Calculations on AcWN3 in R3c with DFT (r2SCAN) yield a volume of 14 Å³ per atom.
When Mg2Si (Fm-3m) is measured, the volume is 21.34 Å³/atom (diffraction). With DFT (r2SCAN), we obtain for Mg2Si in Fm-3m a volume of 21 Å³ per atom.
Calculations on Fe3CuPtNi7 in Pmmm with DFT (r2SCAN) yield a volume of 11 Å³ per atom.
With DFT (r2SCAN), we obtain for NiPt in P1 a volume of 13 Å³ per atom.
Calculations on Co8N in Fm-3m with DFT (r2SCAN) yield a volume of 10 Å³ per atom.
Calculations on Co5Si in P2/m with DFT (PBEsol) (remark: doubtful: it relaxed to a cell whose proportions differ from the given one's by over 8%) yield a volume of 10 Å³ per atom.
With PET-OMat-S (machine-learned potential), we obtain for ordered Ba0.5Ca0.5 in P4/nmm (remark: doubtful: it relaxed to a cell whose proportions differ from the given one's by over 8%) a volume of 53 Å³ per atom.
Calculations on Hf2ZrIrN in Cmcm with DFT (r2SCAN) yield a volume of 16 Å³ per atom.
Calculations on Ti3Sn2S5Se5 in P3m1 (at 6 GPa) with HSE06+D3(BJ) yield a volume of 19 Å³ per atom.
With DFT (r2SCAN), we obtain for Ca2NiPd2 in Immm a volume of 20 Å³ per atom.
As measured, Mg2SiO4 (Pnma) has a volume of 10.37 Å³/atom (diffraction). Calculations on olivine Mg2SiO4 with DFT (r2SCAN) yield a volume of 10 Å³ per atom.
When KAlO2 (Pbca) is measured, the volume is 14.35 Å³/atom (300 K, diffraction). Calculations on KAlO2 in C2 with DFT (PBEsol) yield a volume of 19 Å³ per atom.